Calculated properties

Hf2PtAl3 [P63/mmc] / r2SCAN / electronic DOS at the Fermi energy: 0.56 per eV per atom
tetragonal GaAgSe2 [P42/m] / HSE06 / V/N: 34.5 Å^3/atom; vs experimental value: GaAgSe2 (I-42d): volume 24.26 Å³/atom (diffraction)
monoclinic Sn3In2Cd3O12 [P21/m] / HSE06 / calculated smallest direct band-gap energy Eg,dir: 2.32 eV
F-43m GaAs(110) on F-43m InP(110) / r2SCAN+rVV10 / hole barrier from GaAs into InP: 0.32 eV
pyrochlore-type TcPbO3 / r2SCAN / mean vibrational frequency: 303 cm-1 / Debye temperature from the first moment of the phonon density of states: 581 K / largest frequency gap in the phonon band structure: 8 cm-1 / zero-point energy: 56.3 meV atom⁻¹ / heat capacity per unit mass at constant volume and 298 K: 0.286 J/(g K)
rhombohedral MoSc6O12 [R-3] / r2SCAN / dominant Raman mode frequency: 804 cm-1 / area percentage of the strongest Raman peak: 39 / Raman efficiency (strongest line): 720 ×10⁻⁹ per cm per sr / combined scattering efficiency of all Raman-active modes: 1900 ×10⁻⁹ per cm per sr / average high-frequency dielectric constant ε∞: 5.12
monoclinic CsHB2P2O9 [P21/c] / r2SCAN / zz component of the Cs electric-field-gradient tensor in its principal axis system: -4.90 ×10²¹ V/m² / η of the EFG at Cs: 0.55 / Cs NQCC (absolute value): 0.406 MHz / highest NQR transition frequency for Cs: 0.084 MHz / zz component of the H electric-field-gradient tensor in its principal axis system: 1.71 ×10²¹ V/m² / η of the EFG at H: 0.19
rhombohedral K4IO6 [R-3c] / r2SCAN / zz component of the I electric-field-gradient tensor in its principal axis system: -1.02 ×10²¹ V/m² / η of the EFG at I: 0.00 / I NQCC (absolute value): 17.0 MHz / highest NQR transition frequency for I: 5.11 MHz / zz component of the O electric-field-gradient tensor in its principal axis system: 12.1 ×10²¹ V/m² / η of the EFG at O: 0.70
C16H16CdO10S [C2] / HSE06 / calculated smallest direct band-gap energy Eg,dir: 4.60 eV / calculated energy gap including spin-orbit interaction: 4.60 eV
tetragonal Ir2CaBaSi2 [P4mm] / r2SCAN+rVV10 / plasma frequency: 2.90 eV / Fermi-surface rms average of vF: 3.96 ×10⁵ m/s / ρλ: 25.1 ×10⁻¹⁶ Ω m² / minimum plasma energy ħω_p: 2.86 eV / largest intraband plasma frequency: 2.98 eV / ρλ along the most favorable axis: 24.2 ×10⁻¹⁶ Ω m²
SrMgGe [P4/nmm], at 600 K / r2SCAN / frequency below which phonons contribute 50% of κL in 100 nm grains: 78 cm-1 / frequency below which phonons contribute 90% of κL in 100 nm grains: 147 cm-1
rhombohedral CaPdF6 (01-12) on a cubic SnTe (110) substrate / r2SCAN+rVV10 / ideal work of separation: 1.68 J m-2 / shortest nearest-neighbor distance across the interface: 2.00 Å / potential step due to the interface dipole: 1.79 eV
tetragonal Mg5Y4La [P4/mmm] / r2SCAN / bulk modulus B: 41 GPa
amorphous AsSeS (atomic ratio As:Se:S = 5:68:27) / r2SCAN+rVV10 (remark: a learned potential made the glass) / high-frequency dielectric constant: 6.73 / static relative permittivity: 7.80
ZrPTe [Immm] / r2SCAN / smallest phosphorus–phosphorus separation d_min: 2.22 Å / shortest Zr–P distance: 2.70 Å / shortest Zr–Te distance: 2.98 Å
ScZr2Al [I4/mmm] / r2SCAN / phonon contribution to the basal-plane electrical resistivity at room temperature: 35.49 μΩ·cm / phonon-induced electrical resistivity in the c direction at room temperature: 66.98 μΩ·cm / electron-phonon mass enhancement parameter λ: 0.811 / mean free path of electrons at room temperature: 3.060 nm
PbHfSiO5 [C2/c] / TASK / hole effective mass mh* harmonically averaged over directions: 1.293 m₀
Ba2BiAmO6 [C2/m] / r2SCAN / hole mass mh at 8 degrees from [10−1]: 0.87 m₀ / hole effective mass along the b axis: 1.4 m₀ / hole mass mh at 27 degrees from [101]: 1.5 m₀
monoclinic Zn22Mn3 [C2/m] / r2SCAN / average Mn Bader charge: 0.25 e / average Zn Bader charge: -0.03 e
tetragonal TaO2 [I41/a] / r2SCAN / vibrational Helmholtz free energy at 50 K: 67 meV atom⁻¹ / vibrational Helmholtz free energy at 100 K: 65 meV atom⁻¹ / vibrational Helmholtz free energy at 200 K: 56 meV atom⁻¹ / vibrational Helmholtz free energy at 298 K: 40 meV atom⁻¹ / vibrational Helmholtz free energy at 600 K: -47 meV atom⁻¹ / vibrational Helmholtz free energy at 1000 K: -216 meV atom⁻¹
monoclinic Bi2AsS2 [C2/m] / strained cells' stresses (r2SCAN+rVV10) / longitudinal modulus CL as entered in AMSET: 69 GPa
cubic SnZr3 [Pm-3m], (111) surface, 15.3 Å film / r2SCAN / average nearest-neighbor distance: 3.097 Å / extent of the slab's atomic coordinates along the surface normal: 13.25 Å / shortest interatomic distance: 3.058 Å
rhombohedral Hg3Cu6As4S12 [R3] / HSE06 / V/N: 20.8 Å^3/atom; vs experimental value: volume 20.31 Å³/atom (diffraction)
Na2Y2HfS6 [C2/m] / r2SCAN / zz component of the Na electric-field-gradient tensor in its principal axis system: -0.28 ×10²¹ V/m² / η of the EFG at Na: 0.10 / Na NQCC (absolute value): 0.716 MHz / highest NQR transition frequency for Na: 0.359 MHz / zz component of the Y electric-field-gradient tensor in its principal axis system: 2.32 ×10²¹ V/m² / η of the EFG at Y: 0.20
orthorhombic TaZn2N3 [Pmc21] / r2SCAN+rVV10 / enthalpy of formation: -0.60 eV atom⁻¹
double perovskite Cs2NaScCl6 [Fm-3m] / r2SCAN+rVV10 shifted to the HSE06 gap / photon energy hν at the 10 per micron onset of direct absorption: 5.83 eV / α_direct at λ = 589 nm: 0.00 per μm / theoretical maximum power conversion efficiency of a 0.5 μm thick solar cell from direct absorption: 0.0 %
cubic Ga6Ir7Sc4 [Im-3m] / r2SCAN / average Sc Bader charge: 1.68 e / average Ir Bader charge: -1.15 e / average Ga Bader charge: 0.22 e
monoclinic SnCaBa2Te4 [P2/m], hole carriers / r2SCAN+SOC / S at carrier concentration 1e+18 cm⁻³ and T = 300 K: 525 μV/K / S at carrier concentration 1e+19 cm⁻³ and T = 300 K: 337 μV/K / S at carrier concentration 1e+20 cm⁻³ and T = 300 K: 203 μV/K / S at carrier concentration 1e+21 cm⁻³ and T = 300 K: 86 μV/K
hexagonal close-packed Y / r2SCAN / u_rms of Y along c at 298 K: 0.100 Å / Y RMS displacement ⊥ c at 298 K: 0.096 Å
triclinic V2Ti2O7 [P-1] / HSE06 / calculated E_gap: 2.39 eV
Sc3Zr [P63/mmc] / r2SCAN / V/N: 24.3 Å^3/atom
orthorhombic SnO2 [Pnma] / r2SCAN / E above hull: 123 meV atom⁻¹ / E_coh per atom: 4.73 eV atom⁻¹ / calculated density: 6.11 g/cm³ / E_form (SOC): -1.739 eV atom⁻¹; vs experimental value: SnO2 (P42/mnm): cohesive energy 1381.1 kJ/mol (standard enthalpy of atomisation at 298 K); SnO2 (tetragonal, P42/mnm): density 6.9 g/cm³, formation enthalpy -581 kJ/mol (293 K)